Simulation summary

CdO [P63mc] was studied in r2SCAN with spin–orbit coupling (remark: The undoped crystal's own electrons and holes change the coefficient by 10 μV/K or more up to 10¹⁹ per cm³ at 300 K, up to 10²⁰ at 600 K and up to 10²⁰ at 900 K, and the second set's often at heavier doping and lower temperature too. Those values, of which some even have their sign reversed, hang on the gap, and on giving electrons and holes the same relaxation time. r2SCAN usually makes a gap too narrow), where its undoped thermopower at room temperature with ∇T along a equals -134 uV/K, its undoped thermopower at 600 K with ∇T along a equals -100 uV/K, its undoped thermopower at 900 K with ∇T along a equals -90 uV/K, its S_c (undoped, 300 K) equals -144 uV/K, its S_c (undoped, 600 K) equals -113 uV/K and its S_c (undoped, 900 K) equals -102 uV/K.

Within r²SCAN, molybdenum triboride [R-3m] is found to have a phonon cutoff energy of 120 meV.

Within HSE, the neutral V(Ru) defect in Mg1 Ru2 Sn2 [P4/mbm] (30 atoms per supercell) is found to have a density of states N(E) averaged over approximately E_F ± 0.4 eV of 0.275 states/eV per atom.

Fe1 Hf1 O6 Ta1 [P42nm] was studied in r2SCAN+U, where its average spin moment per Fe atom including induced moments equals 5 Bohr magnetons.

Within r²SCAN, AlB2-type MnB2 [P6/mmm] (remark: not the ground state; doubtful) is found to have a B_0 of 157 GPa. Experiment gives it a bulk modulus of 169.9 GPa (powder, X-ray diffraction in a diamond anvil cell).

Ga1 Nb2 Rh2 Sb1 [I-42d] was studied in r²SCAN, where its E_hull equals 3 meV atom⁻¹, its energy of cohesion equals 5.47 eV/atom, its calculated density equals 8.68 g/cm^3 and its formation energy with SOC equals -0.614 eV/atom.

Co2 Fe1 Si1 [P4/mmm] was studied in HSE, where its calculated band gap in one spin channel equals 0.61 eV.

Ag2 Ca1 Se2 [P-3m1] was studied in MACE-MPA-0 (machine-learned potential), where its lowest Γ-point phonon frequency excluding acoustic modes (imaginary reported as negative) equals 58.61 cm-1.